At the PBEsol level, Hf₂CSe MAX phase shows a bulk resistivity at room temperature of 13.1 micro-ohm cm.
According to PBEsol, NaPd4InSi [P4/mmm] has a bulk resistivity at room temperature of 6.5 micro-ohm cm.
At the PBEsol level, AlB2-type MgB₂ (under uniaxial strain of -1.6% in the [0001] direction) shows a bulk resistivity at room temperature of 5.3 micro-ohm cm. Experiment gives unstrained MgB2 (AlB2 type, P6/mmm) a resistivity of 10 μΩ cm (300 K, clean sample).
According to r²SCAN, alpha-Hf has a bulk resistivity at room temperature of 27.3 micro-ohm cm. Experiment gives Hf (P63/mmc) a resistivity of 33.7 μΩ cm (hcp, 298 K, commercially pure, 0.2-3% Zr).
According to r²SCAN, γ-AlTi (pressure: 6 GPa) has a bulk resistivity at room temperature of 15.5 micro-ohm cm. When AlTi (phase not stated) at ambient pressure is measured, the resistivity is 48.5 μΩ cm (fused sample).
At the PBEsol level, rock-salt HfN [Fm-3m] (-2.4% biaxial strain in the (110) plane) shows a bulk resistivity at room temperature of 10.0 micro-ohm cm. In experiments on unstrained HfN (fcc, Fm-3m), the resistivity is 33 μΩ cm.
At the PBEsol level, rock-salt ScSb [Fm-3m] (at 6 GPa) shows a bulk resistivity at room temperature of 12.7 micro-ohm cm.
According to PBEsol, AlB2-type ScB₂ (shear strain of +1.5% between the [112̄0] and [11̄00] directions) has a bulk resistivity at room temperature of 7.8 micro-ohm cm. As measured, unstrained ScB2 (P6/mmm) has a resistivity of 55 μΩ cm.
At the r²SCAN level, hexagonal WC [P6̄m2] shows a bulk resistivity at room temperature of 12.8 micro-ohm cm. As measured, WC (P-6m2) has a resistivity of 19.2 μΩ cm (WC type).
According to PBEsol, NiLa [Cmcm] has a bulk resistivity at room temperature of 33.8 micro-ohm cm.
According to r²SCAN, SrRhH2 [P4/mmm] has a bulk resistivity at room temperature of 4.0 micro-ohm cm.
According to PBEsol, NiCa₂LiN₂ [Pmmm] has a bulk resistivity at room temperature of 3.0 micro-ohm cm.
At the r²SCAN level, Ga₂Mg₂Sr [I4/mmm] shows a bulk resistivity at room temperature of 14.3 micro-ohm cm.
At the r²SCAN level, fluorite-type ScH₂ shows a bulk resistivity at room temperature of 15.0 micro-ohm cm.
At the r²SCAN level, CsCl-type SiRu [Pm3̄m] shows a bulk resistivity at room temperature of 4.6 micro-ohm cm.
At the r²SCAN level, AuGa2 [Fm-3m] shows a bulk resistivity at room temperature of 10.2 micro-ohm cm. In the lab, it shows a resistivity of 13 μΩ cm (295 K, quoted from Jan et al.).